Task: estimate the DD-RSH-CAM with r²SCAN's spin-orbit coupling result for Tl2Te2O5 [P21/c].
Answer: computed band-gap energy 3.9 eV

Task: estimate the HSE06 result for Na$_2$NpO$_2$Cl$_4$ [C2/m].
Answer: computed band-gap energy 3.4 eV

Q: What does GW (G₀W₀@r²SCAN) give for potassium metatitanate [Cmcm]?
A: The computed band-gap energy is 6.2 eV.

Task: estimate the HSE06 result for U$_4$PSe$_3$ [P2/m].
Answer: computed band-gap energy 0.0 eV

Q: What does HSE06 give for W$_2$NbMo [P$\bar{1}$]?
A: The computed band-gap energy is 0.0 eV.

Q: What does HSE06 give for cobalt sulfarsenide [Pbca]?
A: The computed band-gap energy is 1.7 eV.
In experiments on CoAsS (cobaltite, Pca21), the band gap is 0.6 eV (298 K).

Q: What does mBEEF give for MgPbSn$_2$Te$_4$ [P2/m]?
A: The computed band-gap energy is 0.0 eV.

Task: estimate the HSE06 result for Na$_5$H$_4$F [C2/m].
Answer: computed band-gap energy 5.0 eV

Q: What does HSE06 give for Cs3Ce2PuSe6 [C2/m]?
A: The computed band-gap energy is 2.3 eV.

Task: estimate the HISS+SOC result for Ti2Ir [I4/mmm].
Answer: computed band-gap energy 0.0 eV

Q: What does GW (G₀W₀@PBEsol) give for a free-standing 2D crystal of Ge$_2$Bi$_2$Se$_5$ (+0.5% biaxial strain in its plane)?
A: The computed band-gap energy is 0.9 eV.

Q: What does r²SCAN give for La$_3$AsO$_7$ [Cmcm]?
A: The computed band-gap energy is 3.0 eV.

Task: estimate the HSE06 result for InAl4P5 [R3m] (on the lattice of InGa4P5).
Answer: computed band-gap energy 1.8 eV

Q: What does HSE06 give for a substitutionally disordered alloy of YTi$_x$Al$_{1-x}$O$_3$ (x = 0.875) [Pnma]?
A: The computed band-gap energy is 2.2 eV.

Task: estimate the vdW-DF2 result for BeHg$_4$Se$_5$ [I$\bar{4}$] (-1% biaxial strain in the (001) plane).
Answer: computed band-gap energy 0.0 eV

Q: What does HSE06 give for Ba2ICl3 [Cm]?
A: The computed band-gap energy is 5.3 eV.

Task: estimate the HSE06 result for Nb$_2$VS$_6$ [C2/m].
Answer: computed band-gap energy 0.1 eV

Task: estimate the r²SCAN result for In$_2$Ga$_3$N$_5$ [I$\bar{4}$m2] (at 2 GPa).
Answer: computed band-gap energy 0.9 eV
Experiment gives In2Ga3N5 (alloy, P63mc) a band gap of 2.05 eV (film, optical transmission).

Task: estimate the r²SCAN+rVV10 result for Mg4LaY [F-43m].
Answer: computed band-gap energy 0.0 eV

Q: What does HSE06 give for LuBi$_3$O$_6$ [R$\bar{3}$]?
A: The computed band-gap energy is 3.6 eV.

Task: estimate the SCAN result for Be$_2$ZnCdTe$_4$ [Pc].
Answer: computed band-gap energy 2.2 eV

Task: estimate the GGA-PBE result for kesterite copper zinc germanium sulfide.
Answer: computed band-gap energy 0.5 eV
Experimentally, it has a band gap of 1.85 eV (kesterite, direct).

Task: estimate the r²SCAN+U result for Ni2O(BO3) [Pnma].
Answer: computed band-gap energy 0.5 eV

Task: estimate the HSE06 result for SrPt3Tl2 [P6/mmm].
Answer: computed band-gap energy 0.0 eV

Task: estimate the HSE06 result for CuZnGa2 [Cmcm] (-1% biaxial strain in the (010) plane).
Answer: computed band-gap energy 0.0 eV

Q: What does HSE03 give for Hf$_2$Zr$_2$S$_7$Se [P3m1]?
A: The computed band-gap energy is 1.0 eV.

Q: What does HSE06 give for ATO-type aluminum phosphate?
A: The computed band-gap energy is 7.6 eV.
In the lab, AlPO4 (phase not stated) shows an optical gap of 8.1 eV.

Task: estimate the HSE06 result for Ca$_2$VO$_3$(AsO$_4$) [Cm].
Answer: computed band-gap energy 5.3 eV

Q: What does r²SCAN give for DyYO$_2$(CN$_2$) [P3m1] (remark: 4f levels left out)?
A: The computed band-gap energy is 4.4 eV.

Task: estimate the r²SCAN+U result for magnesium metavanadate [C2/c].
Answer: computed band-gap energy 3.3 eV

Q: What does BEEF-vdW give for Ba$_3$Sr$_3$Mg$_3$ZnHg$_2$N$_3$ [Pmmm]?
A: The computed band-gap energy is 0.0 eV.

Q: What does GW (G₀W₀@r²SCAN) give for Ga3Al3Sb2PAs3 [Cm]?
A: The computed band-gap energy is 1.5 eV.